Computed values

Cu2InGaSe4 (I-4); r2SCAN+D3(BJ) (remark: doubtful: it includes the strain energy of another functional's geometry); formation energy per atom -0.54 eV atom⁻¹
rhombohedral BaAs₂B₂O₇ (R32, #155); MS-PBEl; volume 13.3 A^3/atom
InNb2F11 (Ibam); DFT-r2SCAN; average Bader charge of In 1.04 e; average Bader charge of Nb 3.14 e; average Bader charge of F -0.67 e
aragonite calcium carbonate, Oᵢ center; DFT-HSE06; donor level (0/+) above E_v 0.63 eV; donor ionization energy (0/+) 5.58 eV; transition level (2−/0) above E_v 3.22 eV; transition level (2−/0) below E_c 3.00 eV
monoclinic ReW₂Mo₂S₉Te (Cm, #8); r2SCAN+D3(BJ); electronic density of states near the Fermi level (within about 0.4 eV) 0.296 states/eV per atom; spin polarisation near the Fermi level 18.00 %; maximum local spin moment 0.533 μ_B; ΔH_mix relative to Mo₄ReS₉Te (Cm) and W₄ReS₉Te (Cm) 0.539 meV/atom
rhombohedral RhKTe₂ (R3̄m, #166), neutral Te_Rh center, pure-element reservoirs, 28-atom supercell; WC (remark: doubtful: it includes the strain energy of another functional's geometry); formation energy E_f 1.73 eV
monoclinic ScBiS₃ (P2₁/m, #11), n-type conduction; HSE06+SOC; Seebeck coefficient at 600 K and a carrier concentration of 1e+18 cm⁻³ -601 uV/K; Seebeck coefficient at 600 K and a carrier concentration of 1e+19 cm⁻³ -403 uV/K; Seebeck coefficient at 600 K and a carrier concentration of 1e+20 cm⁻³ -210 uV/K; Seebeck coefficient at 600 K and a carrier concentration of 1e+21 cm⁻³ -38 uV/K
trigonal KAsS₂ (P3̄m1, #164); DFT-HSE06; volume 22.9 A^3/atom
rhombohedral molybdenum diboride, at 2.5 GPa; PET-MAD-S 1.6 (machine-learned potential); lowest zone-center optical phonon frequency (negative if imaginary) 185.1 cm⁻¹
Y4PtIn (F-43m); DFT-r2SCAN; g(E_F) 0.88 per eV per atom
RbSmO₂(101̄4)/Ge(111) heterojunction, lattice match 2; r2SCAN+rVV10 with HSE06 band edges (remark: 4f levels left out); valence band step from Ge to RbSmO₂ -2.55 eV; conduction band step from Ge to RbSmO₂ 1.66 eV
orthorhombic Sc₂AgLiS₄ (Imma, #74); r2SCAN+rVV10; volumetric mass density 3.73 g/cm3; formation energy with respect to competing phases 22 meV/atom; crystal binding energy relative to isolated atoms 4.91 eV atom⁻¹
hexagonal Co₄YSi (P6̄m2, #187); r2SCAN+SOC; magneto-crystalline anisotropy energy density K_MCA 1.13 MJ/m³; μ₀H_K 3.6 T; κ (magnetic hardness) 1.52; theoretical limit of the magnetic energy product (BH)_max 123 kJ/m³; spin magnetization μ₀M 0.79 T; vs experiment: Co4YSi (hexagonal CaCu5-type, P6/mmm): saturation moment per atom = 0.4483 μB (powder, 5 K, SQUID magnetisation)
CrB₄(101) on top of PrScO₃(101); r2SCAN+rVV10 (remark: this method failed a lab check: work of separation); work per unit area to separate the interface into two free surfaces 2.08 J/m2
monoclinic Sn₃PdY₃ (C2/m, #12); DFT-r2SCAN (remark: metallic, and in good metals electrons carry most of the heat); Pugh ratio (K/G) 1.94; longitudinal wave velocity 4.41 km/s; speed of sound (transverse waves) 2.44 km/s; average acoustic velocity 2.72 km/s; Debye temperature T_D 275 K; minimum phonon thermal conductivity 0.60 W/(m K)
tetragonal Li₅PS (P4/mmm, #123); DFT-PBEsol; ε(0) 14.6
RbHgF₃(110) on top of MoO₃(100); r2SCAN+rVV10; work per unit area to separate the interface into two free surfaces 0.26 J/m2; minimum interfacial distance 2.61 Å; interface dipole potential -0.01 eV
tetragonal SnAl₃Co₄ (P4/mmm, #123), with the lattice vectors of Co₄Al₃Ge; DFT-PBEsol; lowest zone-center optical phonon frequency (negative if imaginary) 114.5 cm⁻¹
Li3Mg2PuO6 (C2/m); r2SCAN shifted to the HSE06 gap; direct optical absorption onset E_onset at 1 μm⁻¹ 3.38 eV; calculated optical absorption onset relative to E_g 0.23 eV; direct optical absorption onset E_onset at 10 μm⁻¹ 5.32 eV; α_direct at λ = 589 nm 0.00 per μm; ideal solar cell efficiency for a 0.5 μm thick absorber with direct absorption only 0.8 %
monoclinic GdCa₃Sb₃ (Cc, #9); r2SCAN+rVV10; Néel temperature 3.3 K; MFA critical temperature T_c 4.9 K; T_CW -4.3 K; magnon bandwidth 0.42 meV; speed of the fastest magnons 0.19 km/s; minimum magnon velocity v_min 0.15 km/s
Mg2Sc6O (Fm-3m); MACE-MPA-0 (machine-learned potential); volume 21.1 A^3/atom
Bi4SnTe7 (P-3m1); r2SCAN+rVV10; calculated band gap E_g 0.66 eV
monoclinic Ni₇CaSr₂B₂ (C2/m, #12), Cu_Ni center (6-fold site), sublattice concentration 1/21; DFT-r2SCAN; substitution energy -0.01 eV
rhombohedral TiMnCl₆ (R3̄, #148); SevenNet-l3i5 (machine-learned potential); volume 23.7 A^3/atom
RhPdO₂ delafossite; DFT-r2SCAN; mean phonon frequency ⟨ω⟩ for Pd atoms 145 cm⁻¹; mean phonon frequency ⟨ω⟩ for Rh atoms 267 cm⁻¹; mean phonon frequency ⟨ω⟩ for O atoms 554 cm⁻¹
orthorhombic Ni₃CoPt₄Mn (Imm2, #44), (001) in-plane biaxial strain of +3%; MACE-MPA-0 (machine-learned potential); E(ε) − E(0) 25.04 meV/atom; direction-averaged in-plane stress σ_ip (positive for tension) 9.572 GPa
rhombohedral Ba₈Sb₃AsBr₄ (R3̄m, #166); r2SCAN+rVV10; volume 40.8 A^3/atom
orthorhombic Sn₃SbF₉ (Pbcm, #57); DFT-r2SCAN; distance to the convex hull 2 meV/atom; crystal binding energy relative to isolated atoms 3.99 eV atom⁻¹; volumetric mass density 4.75 g/cm3; DFT+SOC formation energy -2.420 eV atom⁻¹
monoclinic C₈H₄N₂O₂ (P2₁/c, #14); r2SCAN+rVV10; C46 -1.0 GPa
monoclinic Pd₂Ni₂TiHf₂As₄ (Pm, #6); DFT-r2SCAN; Hf 5d PDOS per atom integrated over occupied states 3.1; occupied Hf 5d band center relative to the Fermi level -3.35 eV; Ti 3d PDOS per atom integrated over occupied states 2.9; occupied Ti 3d band center relative to the Fermi level -2.39 eV; Ni 3d PDOS per atom integrated over occupied states 8.9; occupied Ni 3d band center relative to the Fermi level -2.19 eV
monoclinic TmSeO₃F (P2₁/c, #14); DFT-r2SCAN; mean phonon frequency ⟨ω⟩ for Tm atoms 133 cm⁻¹; mean phonon frequency ⟨ω⟩ for Se atoms 267 cm⁻¹; mean phonon frequency ⟨ω⟩ for O atoms 436 cm⁻¹; mean phonon frequency ⟨ω⟩ for F atoms 308 cm⁻¹
monoclinic ThLi₂K₂O₄ (C2/m, #12); DFT-r2SCAN; nearest-neighbour bond length d(Li–O) 1.91 Å; nearest-neighbour bond length d(Th–O) 2.30 Å; nearest-neighbour bond length d(K–O) 2.79 Å